tetragonal VNi₃(101) grown on tetragonal BaWO₄(001), lattice match 3 by r2SCAN+rVV10 (remark: this method failed a lab check: work of separation) -> work of separation 2.12 J/m²
monoclinic Ca₂Zr₃O₈ (C2/m, No. 12), fluorine substituting for oxygen, site 4i at 0.4 0 0.57, in the growth that favours it most by r2SCAN with HSE06 band edges (remark: further charges may be stable) -> formation energy ΔE_f with the Fermi level at the center of the bandgap -1.16 eV
monoclinic TbYO₂Te (P2₁/m, No. 11) by r²SCAN -> distance between the nearest yttrium and oxygen atoms 2.22 Å, distance between the nearest terbium and oxygen atoms 2.25 Å, distance between the nearest terbium and tellurium atoms 3.17 Å
PbB4O7 (Pmn21) by optB86b-vdW -> mean atomic volume 8.6 A^3/atom [lab value: volume 8.58 Å³/atom (293 K, diffraction)]
monoclinic CaAl₂Si₂O₈ (P2₁, No. 4) by r²SCAN -> electronic contribution to the dielectric constant 2.48, ε_ion 3.49, refractive index 1.58, Δn 0.034, sub-gap reflectivity R 0.050, α_e 13.5 Å³ per formula unit [lab value: refractive index 1.581 (svyatoslavite, at 589 nm, greatest principal value); CaAl2Si2O8 (anorthite, P-1): size of the birefringence 0.013 (single crystal, at 589 nm)]
monoclinic BaEuI₄ (C2/c, No. 15) by r2SCAN+rVV10 -> CBM effective mass 2.10 m0
Cu4GeO4 (Pcca) by r²SCAN -> E_f -0.89 eV/atom
Au(001) bonded to C-terminated WC(0001) (tungsten carbide structure) by r2SCAN+rVV10 -> work of separation 2.70 J/m², work of adhesion (capped at twice the metal surface energy) 2.70 J/m², film–substrate separation 1.64 Å
orthorhombic Cr₅B₆ (Cmmm, No. 65) by r²SCAN -> fractional change in magnetic moment per fractional change in volume 7.63, bulk modulus B 247 GPa
monoclinic C₁₂H₁₆Br₂ (P2₁/c, No. 14) by r2SCAN+rVV10 -> occupation n_2p per C atom 3.2, occupation n_1s per H atom 0.7, centroid of the occupied H 1s PDOS (E_VBM = 0) -5.05 eV, occupation n_4p per Br atom 5.2, centroid of the occupied Br 4p PDOS (E_VBM = 0) -1.99 eV
orthorhombic BeHCl (Cmc2₁, No. 36) by r2SCAN+rVV10 -> intralayer electron effective mass 0.62 m0, DOS effective mass m_d* of the conduction band 1.3 m0, N_C (300 K) 3.7e+19 per cm³, gap to the next-higher conduction band 0.95 eV, hole eff. mass 1.9 m0, in-plane effective mass of holes 1.9 m0
monoclinic Rb₂TaI₈ (C2/m, No. 12) by r2SCAN+rVV10 -> mean Bader charge on rubidium atoms 0.84 e, mean Bader charge on tantalum atoms 1.92 e, mean Bader charge on iodine atoms -0.45 e
monoclinic C₅H₁₃NO (P2₁/c, No. 14) by r2SCAN+rVV10 shifted to the HSE06 gap -> optical absorption edge at 1 μm⁻¹ (direct transitions only) 6.63 eV, computed absorption edge offset above E_g 0.07 eV, optical absorption edge at 10 μm⁻¹ (direct transitions only) 8.57 eV, α_dir(589 nm) 0.00 per μm, η_max of an ideal 0.5 μm thick solar cell (direct transitions only) 0.0 %
TiCu4Zn8 (I4/mmm) by r²SCAN -> mean atomic volume 13.5 A^3/atom
non-crystalline O₀.₆Zn₀.₂Sn₀.₂, vacant oxygen site, mean over sites by HSE06 (remark: this method missed its lab check; a learned potential made the glass; only 2 of 6 sites gave a value) -> -2 → -1 charge transition level above the valence band top, atoms fixed in the relaxed structure of charge state -2 1.96 eV, energy separation from the vertical -2 → -1 level up to the conduction band edge 0.57 eV
Hf3Cu4Sn2 (P-62m) by r²SCAN -> resistivity–mean free path product along the worst axis 43.9 ×10⁻¹⁶ Ω m²